formula, source, conventional cell volume [Å³]
"HgH4C6S2N4 (C2/c, Z = 4, 100 K, diffraction)", measured, 938.2
"SrSe (Fm-3m, 8 atoms per cell, powder, X-ray diffraction)", measured, 242.5
"GdMnSi (P4/nmm, Z = 2, powder X-ray diffraction)", measured, 115.4
"PtO2 (α, CdI2 type, P-3m1, 3 atoms per cell, powder X-ray diffraction)", measured, 34.63
"Cu6TlS4 (I4/mmm, Z = 2, powder diffraction)", measured, 377.4
"KLaTiO4 (P4/nmm, Z = 2, 298 K, diffraction)", measured, 198.8
"ThH4C4O10 (C2/c, Z = 4, 296 K, diffraction)", measured, 860.2
"FeCuPt2 (P4/mmm, 4 atoms per cell, X-ray diffraction)", measured, 54.16
"H6C6BrNO (P21, 30 atoms per cell, 293 K, diffraction)", measured, 333.8
"BaTiO3 (R3m, hexagonal axes, 15 atoms per cell, diffraction)", measured, 192.6
"Ta5N6 (hexagonal, P63/mcm, Z = 2)", measured, 245.4
"TbTl (Pm-3m, Z = 1, diffraction)", measured, 53.16